Simulation summary

## BaH2 in No. 129
HSE06 results
theoretical minimum direct band gap: 4.40 eV

## Nb4AsP3 in No. 5, +1% [010] uniaxial strain
GGA-PBEsol results
maximum distance from Nb to its first-shell neighbors: 2.577 Å
strain averaged over the two transverse directions: -0.258 %

## NaMn2AsTe in No. 109, transition: Néel
r2SCAN+rVV10 fit to orders, Monte Carlo results
Néel temperature TN from a fit to the energies of magnetic orderings: 477 K

## TiMo4RuAs4 in No. 83
r²SCAN results
maximum local moment m_max: 1.31 Bohr magnetons
magnetisation μ0M: 0.21 T
abs(P(EF)): 11 %
magnetic energy difference ΔE = E_other − EFM (lowest-energy other order): 10.1 meV per magnetic atom

## Ba(IO3)2 in No. 8
r²SCAN results
density ρ: 4.56 g cm⁻³
ΔE vs. competing phases: 40 meV per atom
cohesive energy Ec: 3.51 eV atom⁻¹
measured: Ba(IO3)2 (C2/c): density 5.23 g/cm³ (293 K)

## NaAlSi in No. 129
r2SCAN+rVV10 results
density ρ: 2.12 g cm⁻³
ΔE vs. competing phases: -100 meV per atom
cohesive energy Ec: 3.37 eV atom⁻¹
DOS at the Fermi level: 0.12 per eV per atom

## Li2CrO2F in No. 164
r2SCAN+U results
formation enthalpy: -2.66 eV atom⁻¹

## GeSi3 in No. 115, +2.4% equibiaxial strain in (110)
r²SCAN results
lattice strain Δd/d0 of the (110) planes: -1.734 %

## CsFeTiO4 in No. 51
r2SCAN+U results
theoretical VBM–CBM gap: 3.47 eV

## SrAlSiN3 in Cc
r²SCAN results
density ρ: 4.18 g cm⁻³
ΔE vs. competing phases: 5 meV per atom
cohesive energy Ec: 5.54 eV atom⁻¹
measured: SrAlSiN3 (orthorhombic, Cmc21): density 4.145 g/cm³ (calculated from X-ray cell)

## Ir3B2 in No. 194, spin-paired calculation
r²SCAN results
density ρ: 16.83 g cm⁻³
cohesive energy Ec: 6.75 eV atom⁻¹
DOS at the Fermi level: 0.67 per eV per atom

## ReMn3H2 in No. 164, spin-paired calculation
GGA-PBE results
bulk elastic modulus: 291 GPa

## 2H-SiC, at 10 GPa
optB88-vdW results
theoretical min. direct gap: 4.172 eV
measured: SiC (3C, F-43m) at ambient pressure: smallest direct gap 6.0 eV (298 K)

## HfTaC2 in No. 123
r²SCAN results
formation enthalpy: -0.90 eV atom⁻¹

## Li3SnSb3Te7 in No. 146
r2SCAN with spin-orbit coupling results
valley splitting energy at the top of the valence band with the r2SCAN meta-GGA: 33 meV

## LaAuSb2 in No. 129, compare: mixture
BEEF-vdW results
energy of formation ΔEf at the BEEF-vdW level: -0.749 eV atom⁻¹
BEEF-vdW ensemble spread in E_form: 0.130 eV atom⁻¹
ensemble uncertainty of the reaction energy for formation from the competing phases: 51 meV per atom
ensemble probability of stability against decomposition into its competing phases: 40 %

## Ba3In2WO9 in No. 164
a calculation of effective masses (r2SCAN on HSE06's structure, without spin-orbit coupling) results
remark: or more
largest principal value of the conduction-band effective mass tensor: 50 m0
hole effective mass in the heaviest direction: 50 m0

## Li2PoF6 in No. 162
r2SCAN, of the electrons alone, at long wavelengths results
optical refractive index: 1.598
birefringence magnitude: 0.003

## KGeBrF2 in No. 62
r2SCAN+rVV10 results
net magnetic moment μ: 0.00 μ_B/atom

## MnGaH3 in No. 221
r²SCAN results
volume: 9.5 Å3/atom

## CaLu2C6 in No. 139
r²SCAN results
net magnetic moment μ: 0.00 μ_B/atom

## Ba6Ni2O9 in R-3
r2SCAN+U results
density ρ: 5.89 g cm⁻³
ΔE vs. competing phases: 26 meV per atom

## ZrNbGe2Sb2 in P4mm
GGA-PBEsol results
resistivity ρ at 300 K: 26.1 μΩ cm

## monoclinic Lu2O3
r²SCAN results
density ρ: 10.28 g cm⁻³
ΔE vs. competing phases: 43 meV per atom
cohesive energy Ec: 7.25 eV atom⁻¹
measured: Lu2O3 (Ia-3): density 9.4 g/cm³ (powder)

## Th2Pd2In in No. 127
r²SCAN results
theoretical VBM–CBM gap: 0.00 eV

## Cu2CoO4 in No. 2
r²SCAN results
formation enthalpy: -0.90 eV atom⁻¹

## ScAg2Al in No. 225
LDA results
density of states N(E) averaged over approximately EF ± 0.2 eV: 0.390 states/eV per atom
average band velocity magnitude at EF: 5.939 10⁵ m/s

## MgGaN in No. 129, (100) surface plane, 4.8 Å thick
PBEsol+D3(BJ) results
remark: doubtful
density of states N(E) averaged over approximately EF ± 0.2 eV: 0.139 states/eV per atom

## Gd2NiRh in No. 225
r²SCAN results
maximum local moment m_max: 7.09 Bohr magnetons
magnetisation μ0M: 2.07 T
abs(P(EF)): 20 %
magnetic energy difference ΔE = E_other − EFM (lowest-energy other order): 5 meV per magnetic atom

## Cs2ZnSiTe4 in No. 5
r²SCAN results
pressure coefficient of the mean refractive index: 118.86 10⁻³ per GPa
maximum stress-optic coefficient: 78.63 per TPa
maximum acousto-optic figure of merit M2 for longitudinal waves: 491.61 10⁻¹⁵ s³/kg
maximum Brillouin figure of merit n⁷p²/(ρv): 2099.2 10⁻⁹ m² s/kg

## orthorhombic NaClO4
optB86b-vdW results
density ρ: 2.53 g cm⁻³
ΔE vs. competing phases: 92 meV per atom
measured: density 2.52 g/cm³ (298 K)

## hexagonal close-packed Re, at 6 GPa
PET-OMAD-S (machine-learned potential) results
volume: 14.3 Å3/atom
measured: Re (P63/mmc) at ambient pressure: volume 14.71 Å³/atom (diffraction)